Calculated properties

1. BaPtBi₂ (Cmcm, #63): r²SCAN+rVV10 E_above_hull 0.0 meV atom⁻¹, cohesive energy per atom 4.12 eV per atom, density of states at the Fermi level 0.35 per eV per atom, unenhanced Sommerfeld coefficient γ 3.28 mJ/(mol K²), ρ 10.2 g/cc, formation energy per atom including spin-orbit coupling -0.706 eV per atom
2. NiGaGe (P4/nmm, #129): PBEsol+DMFT Sommerfeld coefficient 2.817 mJ/(mol K²)
3. Mg5Zn3 (I4/mcm): r²SCAN E_above_hull 45 meV atom⁻¹, cohesive energy per atom 1.67 eV per atom, density of states at the Fermi level 0.38 per eV per atom, unenhanced Sommerfeld coefficient γ 7.12 mJ/(mol K²), ρ 3.42 g/cc
4. Ti₄Ni₂P₃ (Amm2, #38), (010) surface, thickness t = 10.7 Å: PBEsol+DMFT Sommerfeld coefficient 18.351 mJ/(mol K²)
5. NaH (Fm-3m): DFT-LDA (remark: doubtful) α_V/3 (300 K) 30.60 ppm/°C, Grüneisen coefficient at a temperature of 300 K 1.183, heat capacity C_p at 300 K 34.40 J/(mol K), third-law entropy at 298.15 K 36.36 J/(mol K); vs lab value: linear thermal expansion coefficient 64 10⁻⁶/K (295 K, quoted from Handbook of Physical Quantities), heat capacity 36.39 J/(mol K) (298 K), standard entropy 40 J/(mol K) (298.15 K, evaluated compilation)
6. Ir₂InSi₂ (I4/mmm, #139): r²SCAN E_above_hull 40 meV atom⁻¹, cohesive energy per atom 5.76 eV per atom, density of states at the Fermi level 0.29 per eV per atom, unenhanced Sommerfeld coefficient γ 3.45 mJ/(mol K²), ρ 11.54 g/cc, formation energy per atom including spin-orbit coupling -0.540 eV per atom
7. MnTa₂Se₂S₄ (Cc, #9): r²SCAN+rVV10 E_above_hull 55 meV atom⁻¹, cohesive energy per atom 5.19 eV per atom, density of states at the Fermi level 0.52 per eV per atom, unenhanced Sommerfeld coefficient γ 11.07 mJ/(mol K²), ρ 6.52 g/cc, formation energy per atom including spin-orbit coupling -0.985 eV per atom
8. Ga₂Ti₂O₇ (P2₁/c, #14): r²SCAN isochoric heat capacity C_V at T = 50 K 32 J/(mol K), isochoric heat capacity C_V at T = 100 K 82 J/(mol K), isochoric heat capacity C_V at T = 200 K 157 J/(mol K), isochoric heat capacity C_V at T = 298 K 200 J/(mol K), isochoric heat capacity C_V at T = 600 K 250 J/(mol K), isochoric heat capacity C_V at T = 1000 K 265 J/(mol K)